## 3R-AgScO2
GW (G0W0@r2SCAN) results
calculated minimum direct band gap: 4.35 eV
quasi-particle pole strength at the valence band top: 0.76
quasiparticle weight at the conduction band minimum: 0.78
calculated band gap with SOC: 3.69 eV
calculated direct gap E_g,dir with spin-orbit coupling included: 4.32 eV
experimental value: optical gap 3.8 eV (powder, diffuse reflectance)

## SrCaSeS (space group R3m)
HSE results
calculated minimum direct band gap: 3.85 eV
calculated band gap with SOC: 2.98 eV
calculated direct gap E_g,dir with spin-orbit coupling included: 3.77 eV